Calculated properties

Q: What does r2SCAN give for rhombohedral KO3Br [R3m, #160]?
A: The volume is 16.8 Å³ per atom.
When KO3Br (R3m) is measured, the volume is 16.95 Å³/atom (diffraction).

Q: What does PBEsol give for β-AlCo?
A: The volume is 11.2 Å³ per atom.

Q: What does r2SCAN+rVV10 give for monoclinic TcLi3O5 [C2/m, #12]?
A: The volume is 10.9 Å³ per atom.

Task: estimate the LDA result for Zr2AlGe [Amm2].
Answer: volume 18.3 Å³ per atom

Q: What does PBE give for tetragonal CuRuSc4 [I422, #97]?
A: The volume is 20.0 Å³ per atom.

Q: What does r2SCAN+rVV10 give for monoclinic UB2O6 [C2/m, #12]?
A: The volume is 13.7 Å³ per atom.
As measured, UB2O6 (C2) has a volume of 12.88 Å³/atom (296 K, diffraction).

Task: estimate the r2SCAN result for monoclinic BaRaH3 [P21/m, #11].
Answer: volume 24.6 Å³ per atom

Task: estimate the PBEsol result for löllingite (FeAs2).
Answer: volume 14.7 Å³ per atom
In experiments on it, the volume is 15.23 Å³/atom (diffraction).

Task: estimate the r2SCAN result for tetragonal CdPt2LuSb2 [P-4m2, #115].
Answer: volume 22.6 Å³ per atom

Task: estimate the r2SCAN result for orthorhombic BeNiV [Pnma, #62].
Answer: volume 10.4 Å³ per atom

Task: estimate the HSE06 result for triclinic Be4Br3F5 [P1, #1].
Answer: volume 18.4 Å³ per atom

Task: estimate the vdW-DF-cx result for cubic SnNi2Li [Fm-3m, #225].
Answer: volume 13.4 Å³ per atom
Experimentally, it has a volume of 13.25 Å³/atom (diffraction).